{"compound": "(110) Zn3TeS2 surface", "space_group": "Cmc21, #36", "method": "the study of adsorption in HSE06+D4 (starting from r2SCAN's structures)", "ΔE_ads of H (HSE06-D4) [eV]": 1.73}
{"compound": "CoGe2", "space_group": "Cmce, #64", "system": "+3.6% shear strain between [001] and [100]", "method": "r²SCAN", "lowest zone-center optical phonon frequency (negative if imaginary) [cm^-1]": 114.6}
{"compound": "4H-Ge", "method": "r2SCAN + SOC", "remark": "The undoped crystal's own electrons and holes change the coefficient by 10 μV/K or more up to 10¹⁸ per cm³ at 300 K, up to 10¹⁹ at 600 K and up to 10²⁰ at 900 K, and the second set's often at heavier doping and lower temperature too. Those values, of which some even have their sign reversed, hang on the gap, and on giving electrons and holes the same relaxation time. r2SCAN usually makes a gap too narrow", "intrinsic conductivity per unit relaxation time (σ/τ) at room temperature [×10¹⁸ per Ω m s]": 0.032, "intrinsic conductivity per unit relaxation time (σ/τ) at T = 600 K [×10¹⁸ per Ω m s]": 0.54, "intrinsic conductivity per unit relaxation time (σ/τ) at T = 900 K [×10¹⁸ per Ω m s]": 2.0}
{"compound": "ZnMoO4", "space_group": "I41/a, #88", "system": "at 12 GPa", "method": "B1WC", "cell volume per atom [Å3/atom]": 9.8, "lab value": "ZnMoO4 (P-1) at ambient pressure: volume 14.27 Å³/atom (diffraction)"}
{"compound": "NH4Be2(BO3)F2", "space_group": "R3, #146", "method": "r2SCAN+rVV10", "energy above the convex hull [meV atom⁻¹]": 0.0, "atomization energy per atom [eV/atom]": 5.05, "theoretical density [g/cm^3]": 2.06}
{"compound": "Rb4Ga4Ge19", "space_group": "P-43n, #218", "system": "temperature: 300", "method": "r²SCAN", "c-axis phonon thermal conductivity κph at room temperature (Boltzmann transport equation, r²SCAN meta-GGA) [W/mK]": 4.28}
{"compound": "La2CoGa", "space_group": "P21/m, #11", "method": "r²SCAN", "Bader volume averaged over La sites [Å3]": 26.2, "Bader volume averaged over Co sites [Å3]": 22.6, "Bader volume averaged over Ga sites [Å3]": 26.7}
{"compound": "Ir2B", "space_group": "Pnnm", "method": "HSE06", "cell volume per atom [Å3/atom]": 12.2}